ZrTi5O2 (space group Imm2) by PBEsol+DMFT (remark: doubtful: the cells may differ in a second way, such as a distortion that only some of them made, so their differences needn't come from the stated change) → electronic heat capacity coefficient γ 9.040 mJ/(mol K²)
strontium nitride (SrN$_2$) (space group I4/mmm) by DFT (PBEsol) → entropy at 298.15 K 72.39 J/(mol K)
Sc$_6$WBi$_2$ intermetallic (space group P$\bar{6}$2m) by r2SCAN meta-GGA → energy above hull 16 meV/atom, cohesive energy 4.50 eV/atom, states at Fermi level 0.34 per eV per atom, unenhanced Sommerfeld coefficient 7.20 mJ/(mol K²), density 6.75 g/cm³, formation energy with spin-orbit coupling -0.400 eV/atom
ScZr$_2$Zn$_2$ intermetallic (space group Cmcm) by r2SCAN meta-GGA → energy above hull 29 meV/atom, cohesive energy 3.93 eV/atom, states at Fermi level 0.66 per eV per atom, unenhanced Sommerfeld coefficient 7.80 mJ/(mol K²), density 6.12 g/cm³
NbPt4 (space group Imma) by r2SCAN meta-GGA → energy above hull 75 meV/atom, cohesive energy 6.37 eV/atom, states at Fermi level 0.38 per eV per atom, unenhanced Sommerfeld coefficient 4.50 mJ/(mol K²), density 18.2 g/cm³, formation energy with spin-orbit coupling -0.519 eV/atom
YbGeTeO$_6$ (space group P312) by r2SCAN meta-GGA → energy above hull 90 meV/atom, cohesive energy 4.76 eV/atom, states at Fermi level 0.49 per eV per atom, unenhanced Sommerfeld coefficient 10.35 mJ/(mol K²), density 6.92 g/cm³, formation energy with spin-orbit coupling -1.952 eV/atom
lithium protactinium neptunium selenide (Li$_4$Pa$_3$NpSe$_8$) (space group R$\bar{3}$m) by r2SCAN meta-GGA → energy above hull 33 meV/atom, cohesive energy 4.68 eV/atom, states at Fermi level 0.22 per eV per atom, unenhanced Sommerfeld coefficient 8.5 mJ/(mol K²), density 6.96 g/cm³, formation energy with spin-orbit coupling -1.535 eV/atom
NaPr2OsO6 (space group P21/c) by r2SCAN meta-GGA → isochoric heat capacity (50 K) 37 J/(mol K), isochoric heat capacity (100 K) 89 J/(mol K), isochoric heat capacity (200 K) 163 J/(mol K), isochoric heat capacity (298 K) 199 J/(mol K), isochoric heat capacity (600 K) 234 J/(mol K), isochoric heat capacity (1000 K) 244 J/(mol K)
Rb2O2 (space group Immm) by r2SCAN meta-GGA → vibrational entropy (50 K) 20.4 J/(mol K), vibrational entropy (100 K) 54.8 J/(mol K), vibrational entropy (200 K) 106.0 J/(mol K), vibrational entropy (298 K) 140.4 J/(mol K), vibrational entropy (600 K) 206.0 J/(mol K), vibrational entropy (1000 K) 255.6 J/(mol K)
manganese nickel sulfide (MnNi$_3$S$_4$) (space group P$\bar{4}$3m) by PBEsol+DMFT → electronic heat capacity coefficient γ 9.664 mJ/(mol K²)
tantalum tungsten molybdenum nitride (TaW$_4$MoN$_6$) (space group P3m1) by PBEsol+DMFT → electronic heat capacity coefficient γ 19.27 mJ/(mol K²)
Cu2(PO4)(OH) (space group P21/c) by r2SCAN meta-GGA → vibrational entropy (50 K) 12.6 J/(mol K), vibrational entropy (100 K) 42.3 J/(mol K), vibrational entropy (200 K) 101.7 J/(mol K), vibrational entropy (298 K) 153.0 J/(mol K), vibrational entropy (600 K) 271.8 J/(mol K), vibrational entropy (1000 K) 373.5 J/(mol K); vs measured: Cu2(PO4)(OH) (Pnnm): standard entropy 167.6 J/(mol K) (powder, 298.15 K, relaxation calorimetry 2-300 K)